[LAK] fluorite CeO2: mean atomic volume = 14 Å³/atom [experiment: volume 13.20 Å³/atom (diffraction)]
[r2SCAN] antifluorite Mg2Ge [No. 225]: mean atomic volume = 22 Å³/atom
[r2SCAN] PdPtB [No. 31]: mean atomic volume = 13 Å³/atom
[r2SCAN] In3PSb2 [No. 156]: mean atomic volume = 32 Å³/atom
[r2SCAN] CeNiGa6 [P4/mmm]: mean atomic volume = 18 Å³/atom
[HSE06] wurtzite-derived Zn2SbN3: mean atomic volume = 13 Å³/atom
[r2SCAN+rVV10] La9CSb5O4 [No. 85]: mean atomic volume = 27 Å³/atom
[EAM (force field)] Zr5Ni3 [P4/mmm]: mean atomic volume = 17 Å³/atom
[r2SCAN] Mg3AsN [No. 74]: mean atomic volume = 15 Å³/atom
[MACE-MPA-0 (machine-learned potential)] ScInO [No. 166]: mean atomic volume = 19 Å³/atom
[r2SCAN+rVV10] ordered AgInTe1.5Se0.5 [No. 5]: mean atomic volume = 32 Å³/atom
[r2SCAN] PdPtHg2 [No. 123]: mean atomic volume = 18 Å³/atom
[PBEsol] ZrRhAs [No. 216]: mean atomic volume = 18 Å³/atom
[HSE06] Li4TaNb3O12 [R3]: mean atomic volume = 11 Å³/atom
[r2SCAN] Ca3PbH2 [Cmcm]: mean atomic volume = 22 Å³/atom [experiment: volume 22.45 Å³/atom (296 K, diffraction)]
[revPBE] OsO4 [No. 15] (remark: it relaxed far from the starting structure): mean atomic volume = 36 Å³/atom [experiment: OsO4 (C2): volume 16.43 Å³/atom (diffraction)]